FeZrSc₂ (Imm2) by DFT (r2SCAN) → E_hull 123 meV per atom, atomization energy per atom 4.56 eV per atom, D(E_F) 0.96 per eV per atom, bare Sommerfeld coefficient 9.08 mJ/(mol K²), D_calc 4.93 g/cm^3
Cu₉Mn₃Sm₂P₇ (P6̄) by DFT (r2SCAN) → E_hull 0.0 meV per atom, D(E_F) 0.09 per eV per atom, bare Sommerfeld coefficient 4.4 mJ/(mol K²), D_calc 6.91 g/cm^3, total mag. moment w/o 4f contribution 4.81 μB per formula unit
Rh₂NpGe₂ (I4/mmm) by DFT (r2SCAN) → E_hull 0.0 meV per atom, atomization energy per atom 5.43 eV per atom, D(E_F) 0.45 per eV per atom, bare Sommerfeld coefficient 5.35 mJ/(mol K²), D_calc 10.91 g/cm^3, formation energy E_f calculated with spin–orbit coupling (SOC) -0.796 eV per atom
half-Heusler PdMnSb (F4̄3m) by DFT (r2SCAN) → E_hull 0.0 meV per atom, atomization energy per atom 3.77 eV per atom, D(E_F) 0.30 per eV per atom, bare Sommerfeld coefficient 2.10 mJ/(mol K²), D_calc 7.87 g/cm^3, formation energy E_f calculated with spin–orbit coupling (SOC) -0.473 eV per atom
LuLaO₂ (R3̄m) by DFT (r2SCAN) → E_hull 65 meV per atom, atomization energy per atom 6.61 eV per atom, D(E_F) 0.16 per eV per atom, bare Sommerfeld coefficient 1.52 mJ/(mol K²), D_calc 9.54 g/cm^3
Ba2Mg3AgSn4 (P-4m2) by DFT (r2SCAN) → E_hull 52 meV per atom, atomization energy per atom 3.01 eV per atom, D(E_F) 0.33 per eV per atom, bare Sommerfeld coefficient 7.8 mJ/(mol K²), D_calc 5.40 g/cm^3, formation energy E_f calculated with spin–orbit coupling (SOC) -0.497 eV per atom
AlGaCoFe (Pmmm) by DFT (r2SCAN) → E_hull 119 meV per atom, atomization energy per atom 4.16 eV per atom, D(E_F) 0.41 per eV per atom, bare Sommerfeld coefficient 3.88 mJ/(mol K²), D_calc 7.33 g/cm^3
Cu₃Nb₃C (Fd3̄m) by DFT (r2SCAN) → E_hull 41 meV per atom, atomization energy per atom 5.73 eV per atom, D(E_F) 0.50 per eV per atom, bare Sommerfeld coefficient 8.26 mJ/(mol K²), D_calc 8.36 g/cm^3
FrPtSb (P21/c) by r²SCAN+rVV10 → E_hull 0.0 meV per atom, D(E_F) 0.25 per eV per atom, bare Sommerfeld coefficient 1.80 mJ/(mol K²), D_calc 8.56 g/cm^3, formation energy E_f calculated with spin–orbit coupling (SOC) -0.503 eV per atom
ReCe₂N₃ (Immm) by DFT (r2SCAN) → E_hull 0.0 meV per atom, atomization energy per atom 6.30 eV per atom, D(E_F) 0.56 per eV per atom, bare Sommerfeld coefficient 7.92 mJ/(mol K²), D_calc 10 g/cm^3, formation energy E_f calculated with spin–orbit coupling (SOC) -1.327 eV per atom
IrSrBaGe (R3m) by r²SCAN+rVV10 → E_hull 81 meV per atom, atomization energy per atom 4.46 eV per atom, D(E_F) 0.91 per eV per atom, bare Sommerfeld coefficient 8.56 mJ/(mol K²), D_calc 5.90 g/cm^3, formation energy E_f calculated with spin–orbit coupling (SOC) -0.497 eV per atom
RuLaGe₃ (I4mm) by DFT (r2SCAN) → E_hull 0.0 meV per atom, atomization energy per atom 5.03 eV per atom, D(E_F) 0.39 per eV per atom, bare Sommerfeld coefficient 4.55 mJ/(mol K²), D_calc 7.63 g/cm^3
SmCrGe3 (P63/mmc) by DFT (r2SCAN) → E_hull 60 meV per atom, D(E_F) 0.23 per eV per atom, bare Sommerfeld coefficient 2.65 mJ/(mol K²), D_calc 7.39 g/cm^3, total mag. moment w/o 4f contribution 0.00 μB per formula unit
Ti₅B₂As (I4/mcm) by DFT (r2SCAN) → E_hull 57 meV per atom, atomization energy per atom 5.61 eV per atom, D(E_F) 0.86 per eV per atom, bare Sommerfeld coefficient 16.16 mJ/(mol K²), D_calc 5.19 g/cm^3
AlTcTh (Pnma) by DFT (r2SCAN) → E_hull 0.0 meV per atom, atomization energy per atom 5.71 eV per atom, D(E_F) 0.43 per eV per atom, bare Sommerfeld coefficient 3.03 mJ/(mol K²), D_calc 9.50 g/cm^3, formation energy E_f calculated with spin–orbit coupling (SOC) -0.446 eV per atom
GaPt (P6₃/mmc) by DFT (r2SCAN) → E_hull 0.0 meV per atom, atomization energy per atom 4.97 eV per atom, D(E_F) 0.23 per eV per atom, bare Sommerfeld coefficient 1.08 mJ/(mol K²), D_calc 13.04 g/cm^3, formation energy E_f calculated with spin–orbit coupling (SOC) -0.674 eV per atom [lab value: GaPt (P213): formation enthalpy -114.6 kJ/mol (298 K, direct synthesis calorimetry)]